DFT results

According to r2SCAN meta-GGA, Bi2MnPd8 (space group Immm) has a largest spin moment within a sphere of 4.26 μB.
At the r2SCAN meta-GGA level, SbSn3Ta12 (space group Pmmm) shows a volume of 18.5 Å³/atom.
At the PET-OMat-S (machine-learned potential) level, CN2NbTa2 (space group P3m1) shows a bulk modulus of 312 GPa.
At the r²SCAN+rVV10 level, AlAs2Be2GaTe2 (space group Pm) shows a density of 4.79 g/cm³, an energy above competing phases of 23 meV/atom and a cohesive energy of 3.68 eV/atom.
At the r²SCAN+rVV10 level, NbNi2Se3 (space group P21/m) shows a unscreened plasma energy of free electrons of 1.83 eV, a least unscreened plasma energy over polarisations of 0.94 eV, a lowest plasmon of 20.03 eV, a sunlight absorbed by an opaque piece of 60 %, a daylight through a 10 nm film of 31 % and a width of hyperbolic range of 0.00 eV.
At the r²SCAN+rVV10 level, LaTiSb3 (space group Pbcm) shows a quadrupole coupling size (Ti) of 19.6 MHz and a highest NQR line (Ti) of 4.20 MHz.
At the r²SCAN with HSE06 band edges level, a F dopant on an O site in O5Sn2Zn (space group Cmcm) (Wyckoff position 8f (0, 0.05, 0.11), at the chemical potential limit most favorable to the defect) shows a formation energy with Fermi level in mid gap of -1.07 eV.
According to HSE06 hybrid DFT, C40 TaSi2 (space group P6422) (+1.5% biaxial strain in the (0001) plane) has a calculated band gap of 0.00 eV. In experiments on unstrained TaSi2 (P6422), the band gap is 0 eV (a metal, no gap).